Calculated properties

## ThCr2Si2-type LaIr₂Si₂
r2SCAN meta-GGA results
zero-point volume expansion: 0.33 % of volume
300 K volume: 17.80 Å³/atom
density at 300 K: 10.81 g/cm3
static bulk modulus: 148 GPa
bulk modulus B at 0 K: 145 GPa
bulk modulus B at 300 K: 141 GPa
measured: volume = 17.18 Å³/atom (diffraction)

## ScPtGaAl (space group Amm2)
r2SCAN meta-GGA results
minimum platinum–aluminum bond distance d_min: 2.50 Å
minimum platinum–gallium bond distance d_min: 2.58 Å
minimum scandium–platinum bond distance d_min: 2.73 Å

## Mg2HfZr9 (space group P4/mmm)
r2SCAN meta-GGA results
⟨V_Bader⟩(Mg): 6.9 Å3
⟨V_Bader⟩(Hf): 25.1 Å3
⟨V_Bader⟩(Zr): 26.0 Å3

## Ca₂Y₃Pt₂ (space group C2/m)
r2SCAN meta-GGA results
average Bader charge of Ca: 1.24 e
average Bader charge of Y: 0.96 e
average Bader charge of Pt: -2.68 e

## CuZn11Mo12O48 (space group P1)
r2SCAN meta-GGA results
Js: 0.011 T

## CdHgZn₂Se₄ (space group P4̄2m)
r2SCAN meta-GGA results
volume per atom: 25.8 Å³/atom

## Ce₃EuErN₅ (space group R3̄m)
r2SCAN meta-GGA results
ρ: 8.47 g/cm3
ΔE vs. competing phases: 16 meV atom⁻¹
DOS(EF): 0.72 per eV per atom

## non-crystalline TiO₂-ZrO₂-SiO₂ (molar ratio 35:33:32)
r2SCAN meta-GGA results
remark: a learned potential made the glass
ε(0): 14.618

## Fr₂RuF₆ (space group P3̄m1)
r2SCAN meta-GGA results
hull distance: 0.0 meV atom⁻¹
ρ: 6.16 g/cm3
ΔEf with SOC: -2.576 eV per atom

## PdAu3Ga6 (space group P3m1), at 8 GPa
r2SCAN meta-GGA results
relative volume change: -6.515 %

## BiSb3Te6 (space group Cm), 121Sb Mössbauer spectrum
r2SCAN+rVV10 results
average isomer shift relative to InSb: -6.13 mm/s

## VOF (vanadium(III) oxyfluoride) (space group Pnma)
r2SCAN+U results
hull distance: 31 meV atom⁻¹
ρ: 4.81 g/cm3
measured: VOF (rutile, P42/mnm): density = 4.41 g/cm³ (X-ray density, X-ray cell)

## Al2S2IBr (space group Cm)
PET-OMat-S+D3(BJ) (machine-learned potential) results
incompressibility: 15 GPa

## Ru2B3 (space group P63/mmc), dilute O solute on B's site
r2SCAN meta-GGA results
solution energy at the solubility limit: 5.41 eV
solute-induced volume change: 3.8 Å³ per solute atom

## AgAsTeO₆ (space group P3̄1c), Si(As)
DD-RSH-CAM results
remark: further charges may be stable
(0/−1) acceptor level above the valence band: 0.91 eV
(0/−1) acceptor level below the conduction band: 2.91 eV

## Fe5Ni4 (space group I4/mmm)
r2SCAN meta-GGA results
450 nm reflectance: 58 %
550 nm reflectance: 61 %
633 nm reflectance: 63 %
650 nm reflectance: 63 %